Calculated properties

At the DFT (r2SCAN) level, MgWIr2 (P4/mmm, #123) shows a mean atomic volume of 15.0 Å³ per atom.

At the CHGNet 0.3.0+D3(BJ) (machine-learned potential) level, MgMoN2 (P63/mmc) shows a mean atomic volume of 9.6 Å³ per atom. In the lab, it shows a volume of 9.68 Å³/atom (298 K, diffraction).

At the MACE-MPA-0 (machine-learned potential) level, AgBa2Fe2N3 (Cc, #9) shows a mean atomic volume of 17.8 Å³ per atom.

At the DFT (r2SCAN) level, Ba2Mg6Al3 (P-62m, #189) shows a mean atomic volume of 29.0 Å³ per atom.

According to HSE03, Hf2Sb (Fmmm) has a mean atomic volume of 21.9 Å³ per atom.

At the DFT (r2SCAN) level, EuB2O4 (Pbcn) shows a mean atomic volume of 12.2 Å³ per atom. In experiments on EuB2O4 (Pbcn), the volume is 12.34 Å³/atom (diffraction).

According to DFT (r2SCAN), AgCu2PTe4 (Fmm2, #42) has a mean atomic volume of 27.0 Å³ per atom.

At the DFT (PBEsol) level, NaSbF6 (Fm-3m, #225) shows a mean atomic volume of 18.4 Å³ per atom. In experiments on it, the volume is 17.13 Å³/atom (diffraction).

At the DFT (r2SCAN) level, Au3Sb2 (C2/c) shows a mean atomic volume of 24.0 Å³ per atom.

According to r2SCAN+rVV10, K2CuMnSe4 (Fddd) has a mean atomic volume of 26.1 Å³ per atom.

At the r2SCAN+U level, Fe7Ti5O18 (P1) shows a mean atomic volume of 10.5 Å³ per atom.

According to DFT (r2SCAN), MnPd3As2 (P-1, #2) has a mean atomic volume of 15.7 Å³ per atom.

At the SCAN0 level, YScRh2Te2 (P-4m2, #115) shows a mean atomic volume of 21.2 Å³ per atom.

At the r2SCAN+rVV10 level, KCdAsBr6 (P312, #149) shows a mean atomic volume of 32.8 Å³ per atom.

At the HISS level, YAl3O6 (R3, #146) shows a mean atomic volume of 9.5 Å³ per atom.

According to CAM-B3LYP, Na4H2O2BrCl (Pm, #6) (ε_[010] = -1%, uniaxial) has a mean atomic volume of 16.0 Å³ per atom.

At the DFT (PBEsol) level, ilmenite-type LiNbO3 (R-3, #148) (ε_[1-100] = +1.5%, uniaxial) shows a mean atomic volume of 11.1 Å³ per atom. Experiment gives unstrained LiNbO3 (R-3) a volume of 11.26 Å³/atom (diffraction).

According to DFT (r2SCAN), HfW15Ru48 (Fmm2, #42) has a mean atomic volume of 14.1 Å³ per atom.

At the r2SCAN+rVV10 level, CuWF8 (P63/mmc, #194) shows a mean atomic volume of 14.3 Å³ per atom.

According to DFT (r2SCAN), Sc3Co2Cd (P4/mmm, #123) has a mean atomic volume of 17.7 Å³ per atom.

At the DFT (r2SCAN) level, BaGeAs2 (I-42d, #122) shows a mean atomic volume of 28.5 Å³ per atom.

At the DFT (PBEsol) level, Cu3Ni3Sn2 (P-6m2, #187) (1/1 superlattice) shows a mean atomic volume of 13.1 Å³ per atom.

According to DFT (PBEsol), inverse spinel Mg2TiO4 (Imma) has a mean atomic volume of 10.7 Å³ per atom.

According to vdW-DF3-opt2, SrNiGe3 (I4mm, #107) has a mean atomic volume of 18.9 Å³ per atom.